Computed values

## FeW5B18 (P3m1)
DFT-r2SCAN results
highest magnetic moment on any atom: 1.83 Bohr magnetons
μ_0M_s: 0.11 T
magnitude of the spin polarization at the Fermi level: 19 %
E(lowest non-FM order) − E(FM): 10 meV per magnetic atom

## TiSbTe (P4/nmm)
DFT-r2SCAN results
highest magnetic moment on any atom: 0.90 Bohr magnetons
μ_0M_s: 0.00 T
magnitude of the spin polarization at the Fermi level: 0.00 %
E(lowest non-FM order) − E(FM): -20 meV per magnetic atom

## Ir2Co6B (P4_2/m)
DFT-r2SCAN results
highest magnetic moment on any atom: 2.10 Bohr magnetons
μ_0M_s: 1.44 T
magnitude of the spin polarization at the Fermi level: 60 %
E(lowest non-FM order) − E(FM): 70 meV per magnetic atom

## Fe3Ni (P4/mmm)
DFT-r2SCAN results
highest magnetic moment on any atom: 3.02 Bohr magnetons
μ_0M_s: 2.33 T
magnitude of the spin polarization at the Fermi level: 51 %
E(lowest non-FM order) − E(FM): 150 meV per magnetic atom

## Ti5P3 (P6_3/mcm)
DFT-r2SCAN results
remark: the magnetic order is undecided
highest magnetic moment on any atom: 0.23 Bohr magnetons
μ_0M_s: 0.10 T
magnitude of the spin polarization at the Fermi level: 22 %
E(lowest non-FM order) − E(FM): 1 meV per magnetic atom

## CrNbF6 (I4/mmm)
r2SCAN+U results
highest magnetic moment on any atom: 3.11 Bohr magnetons
μ_0M_s: 0.00 T
E(lowest non-FM order) − E(FM): -25 meV per magnetic atom

## Cu3NiCo2As3 (C2/m)
r2SCAN+rVV10 results
highest magnetic moment on any atom: 1.39 Bohr magnetons
μ_0M_s: 0.00 T
magnitude of the spin polarization at the Fermi level: 0.00 %
E(lowest non-FM order) − E(FM): -13 meV per magnetic atom

## SnFe9 (P-1)
DFT-r2SCAN results
highest magnetic moment on any atom: 2.82 Bohr magnetons
μ_0M_s: 2.18 T
magnitude of the spin polarization at the Fermi level: 45 %
E(lowest non-FM order) − E(FM): 83 meV per magnetic atom

## D019 Fe3Sn (P63/mmc)
DFT-r2SCAN results
highest magnetic moment on any atom: 2.78 Bohr magnetons
μ_0M_s: 1.64 T
magnitude of the spin polarization at the Fermi level: 31 %
E(lowest non-FM order) − E(FM): 49 meV per magnetic atom
measured: ordered moment = 2.27 μB (single crystal, for Fe, 2 K, SQUID saturation magnetisation per Fe), saturation magnetisation = 1.48 T (300 K)

## Fe2Sr3O5Br2 (I4/mmm)
r2SCAN+U+rVV10 results
highest magnetic moment on any atom: 3.75 Bohr magnetons
μ_0M_s: 0.00 T
E(lowest non-FM order) − E(FM): -299 meV per magnetic atom
measured: ordered moment = 4.08 μB (for Fe, 4 K, neutron powder diffraction)

## SnFeNiMgSe4 (Pmma)
r2SCAN+rVV10 results
highest magnetic moment on any atom: 3.19 Bohr magnetons
μ_0M_s: 0.00 T
magnitude of the spin polarization at the Fermi level: 0.00 %
E(lowest non-FM order) − E(FM): -115 meV per magnetic atom

## C14 Zn2Ti
revTPSS results
highest magnetic moment on any atom: 0.87 Bohr magnetons
μ_0M_s: 0.31 T
magnitude of the spin polarization at the Fermi level: 26 %
E(lowest non-FM order) − E(FM): 52 meV per magnetic atom

## CoKH3 (P6_3/mmc)
DFT-r2SCAN results
remark: the magnetic order is undecided
highest magnetic moment on any atom: 0.95 Bohr magnetons
μ_0M_s: 0.00 T
magnitude of the spin polarization at the Fermi level: 0.00 %
E(lowest non-FM order) − E(FM): -3 meV per magnetic atom

## troilite (ferrous sulfide)
DFT-r2SCAN results
remark: the magnetic order is undecided
highest magnetic moment on any atom: 3.19 Bohr magnetons
μ_0M_s: 0.00 T
E(lowest non-FM order) − E(FM): -273 meV per magnetic atom
measured: ordered moment = 3.21 μB (for Fe)

## Ni3TlO6 (C2/m)
DFT-r2SCAN results
highest magnetic moment on any atom: 0.82 Bohr magnetons
μ_0M_s: 0.00 T
E(lowest non-FM order) − E(FM): -11 meV per magnetic atom

## SnMn (P6_3/mmc)
DFT-r2SCAN results
remark: the magnetic order is undecided
highest magnetic moment on any atom: 3.61 Bohr magnetons
μ_0M_s: 0.91 T
magnitude of the spin polarization at the Fermi level: 4 %
E(lowest non-FM order) − E(FM): 0.0 meV per magnetic atom